Computed values

We ran r2SCAN meta-GGA on Y2BiSb in R-3m and found that its calculated bandgap energy is 0.0 eV.
When silicon-II is calculated with r2SCAN meta-GGA, the calculated bandgap energy is 0.0 eV. Measurements on Si (diamond, Fd-3m) find a band gap of 1.11 eV (298 K).
When cubic zinc sulfide (biaxially strained by -3% in the (001) plane, cell otherwise fixed) is calculated with HSE06 hybrid DFT, the calculated bandgap energy is 3.7 eV. In experiments on unstrained ZnS (zinc blende, F-43m), the band gap is 3.68 eV (direct, bulk).
We ran r2SCAN meta-GGA on TaO(PO4) in P21/c and found that its calculated bandgap energy is 4.2 eV.
We ran r2SCAN+rVV10 on Ra<sub>2</sub>ThP<sub>2</sub> in R-3m and found that its calculated bandgap energy is 0.0 eV.
We ran r2SCAN meta-GGA on K<sub>3</sub>BC<sub>2</sub>N<sub>2</sub> in Cm and found that its calculated bandgap energy is 2.0 eV.
We ran GGA-PBEsol on SrMg<sub>3</sub>O<sub>4</sub> in Pm-3m and found that its calculated bandgap energy is 2.0 eV.
When P-copper tungsten sulfide is calculated with HSE06 hybrid DFT, the calculated bandgap energy is 2.2 eV. In experiments on Cu2WS4 (I-42m), the optical gap is 2.1 eV (roughly, at an unstated temperature, by diffuse reflectance, on a powder).
We ran r2SCAN meta-GGA on Pb2GeS4 in C2/c and found that its calculated bandgap energy is 0.8 eV. In experiments on Pb2GeS4 (α, monoclinic, P21/c), the band gap is 2.29 eV.
We ran r2SCAN+rVV10 on K2TaTlPo4 in I-42m and found that its calculated bandgap energy is 1.3 eV.
We ran revPBE on AgCNi<sub>3</sub> in Pm-3m (keeping the MgCNi<sub>3</sub> lattice) and found that its calculated bandgap energy is 0.0 eV.
When NaRh2P2 in Pnma is calculated with r2SCAN+rVV10, the calculated bandgap energy is 0.0 eV.
We ran PBE0 on Rb<sub>2</sub>KInF<sub>6</sub> in Fm-3m and found that its calculated bandgap energy is 8.2 eV.
When MgBeH<sub>4</sub> in I-4 is calculated with r2SCAN meta-GGA, the calculated bandgap energy is 4.9 eV.
We ran GW (G0W0 from PBE) on SiO<sub>2</sub> (silica) in Cc (under 9 GPa) and found that its calculated bandgap energy is 9.2 eV. In the lab, SiO2 (amorphous) at ambient pressure shows a band gap of 9.1 eV.
When HgAl<sub>2</sub>Se<sub>4</sub> in Fd-3m is calculated with DD-r2SCANH with spin-orbit coupling, the calculated bandgap energy is 1.4 eV.
When Pb2ZnWO6 in Pmn21 is calculated with HSE06 hybrid DFT, the calculated bandgap energy is 3.6 eV.
We ran HSE06 hybrid DFT on LuSI in Pmmn and found that its calculated bandgap energy is 3.6 eV.
When LiBaPrTe3 in Cmcm is calculated with GGA-PBE (remark: 4f levels left out), the calculated bandgap energy is 0.9 eV.
When SnAs in Fm-3m (on the lattice of SnTe) is calculated with GGA-PBEsol, the calculated bandgap energy is 0.0 eV.
We ran HSE06 hybrid DFT on Mg2FeBr6 in Fm-3m and found that its calculated bandgap energy is 0.0 eV.
We ran HSE06 hybrid DFT on FrBaSb in P4/nmm and found that its calculated bandgap energy is 1.4 eV.
We ran HSE06@PBE on a (100)-oriented Ga<sub>3</sub>As<sub>2</sub>Sb surface in C2 (12.4 Å thin film) and found that its calculated bandgap energy is 1.3 eV.
We ran PBE0 on Bi<sub>4</sub>S<sub>3</sub>Te<sub>3</sub> in R3m (+0.5% biaxial strain parallel to (0001)) and found that its calculated bandgap energy is 1.1 eV. In experiments on unstrained Bi2Te1.5S1.5 (alloy, R-3m), the band gap is 0.2 eV (ARPES at 10-80 K).